| Compound | Symmetry | System | Theory | Luminescence energy of divalent manganese [eV] |
|---|---|---|---|---|
| orthorhombic LuCuMg₃S₅ | Cmcm | ion: Mn2+ | a hybrid's calculation of manganese's light (HSE06 ΔSCF on r²SCAN+U's structure, scaled to measurement) | 1.77 |